| Formula | Symmetry | System | Theory | Remark | Result | experiment |
|---|---|---|---|---|---|---|
| amorphous Sn₀.₅₂Zn₀.₂₈Ge₀.₂O₁.₇₂ | - | - | r²SCAN+rVV10 | a learned potential made the glass | Cahill-Watson-Pohl minimum thermal conductivity at T = 300 K 0.95 W/(m K); Cahill–Pohl κ_min(T → ∞) 1.1 W/(m K); longitudinal sound velocity v_l 4.91 km/s; v_T 2.65 km/s | - |
| tetragonal Ge1 Rh2 Si1 Sr2 | P4mm | - | PET-OMat-S (machine-learned potential) | - | volume per atom 24.9 Å^3/atom | - |
| montebrasite (LiHAlPO₅) | - | substitutional Si on the Al site (site 1 of 2), on 1 of 4 sublattice sites | HSE06 | - | unit-cell parameter a 5.061 angstrom; cell parameter along the b axis 5.220 angstrom; unit-cell parameter c 7.119 angstrom; avg. dopant–NN distance (6 neighbors) 1.975 angstrom; lattice volume change on a per-atom basis 1.926 % | - |
| trigonal Mg3 Pt2 Zn4 | P3̄m1 | - | r2SCAN | - | volume per atom 15.2 Å^3/atom | - |
| amorphous Se₀.₆₈S₀.₂₇As₀.₀₅ | - | - | r²SCAN+rVV10 | a learned potential made the glass; its conductivities tend to be high | Cahill-Watson-Pohl minimum thermal conductivity at T = 300 K 0.23 W/(m K); Cahill–Pohl κ_min(T → ∞) 0.24 W/(m K); longitudinal sound velocity v_l 2.00 km/s; v_T 1.05 km/s | - |
| tetragonal Ag1 Cd1 Cu1 Ga1 S4 | I4̄ | - | r2SCAN | the magnetic order is undecided | highest magnetic moment on any atom 0.23 Bohr magnetons; magnetization 0.05 T; absolute value of the spin polarization at E_F 44 %; energy of the lowest non-ferromagnetic order relative to the ferromagnetic state 0.0 meV per magnetic atom | - |
| stronalsite (Na₂SrAl₄Si₄O₁₆) | - | - | r2SCAN | - | volume per atom 12.9 Å^3/atom | volume = 12.84 Å³/atom (diffraction) |
| monoclinic strontium pyrotantalate (Sr₂Ta₂O₇) | C2/m | (110)-oriented surface | r2SCAN | - | surface energy σ 0.62 J/m^2 | - |
| monoclinic Cs1 Fe1 O4 P1 | P2₁ | - | r²SCAN+U | - | O 2p PDOS per atom integrated over occupied states 5.1; O 2p-band center vs. VBM (occupied states) -4.37 eV | - |
| rhombohedral potassium yttrium double sulfate (KY(SO₄)₂) | R3̄ | - | r2SCAN | - | splitting of the top two valence bands 0.00 eV | - |
| hexagonal Pd1 Sn1 | P6₃/mmc | - | HISS | - | lowest optical phonon frequency at Γ (imaginary shown as negative) 107.7 1/cm | - |
| Sc3BrCl7 | Cm | - | HSE06 | - | theoretical bandgap E_g for a single spin orientation 4.80 eV | - |